| Formula | Symmetry | Case | Method | Phonon-limited resistivity at 300 K [μΩ cm] | lab value |
|---|---|---|---|---|---|
| cubic Tb-Mg-Co compound TbMgCo4 | F-43m | - | DFT-PBEsol | 20.0 | - |
| cubic Ba-Ir-Sn compound Ba3Ir4Sn4 | I-43m | - | DFT-r2SCAN | 79.0 | - |
| gold | - | +1% uniaxial strain along [110] | DFT-PBEsol | 2.4 | unstrained Au (Fm-3m): resistivity 2.21 μΩ cm (at 293 K) |
| tetragonal ordered Mo0.625W0.375 | P4/mmm | - | DFT-PBEsol | 5.7 | - |
| Nb2Ta2CN3 | P3m1 | on the lattice of Nb2Mo2CN3 | DFT-PBEsol | 47.7 | - |
| hexagonal Zr2CSb | P6_3/mmc | - | PBEsol with spin–orbit coupling | 23.0 | - |
| tetragonal Ca-Au-Cd compound CaAu4Cd2 | I4/mmm | - | PBEsol with spin–orbit coupling | 14.0 | - |
| cubic NiSbSe | P2_13 | - | PBEsol with spin–orbit coupling | 30.0 | - |
| tetragonal Zr-Ta-Al compound ZrTa2Al4 | I4/mmm | - | PBEsol with spin–orbit coupling | 49.0 | - |
| tetragonal yttrium tantalum germanide (YTa2Ge2) | I4/mmm | - | DFT-PBEsol | 12.2 | - |
| LaPt2PdSi2 | P-3m1 | - | DFT-r2SCAN | 19.7 | - |
| PdAuSn2 | P-3m1 | - | DFT-PBEsol | 12.3 | - |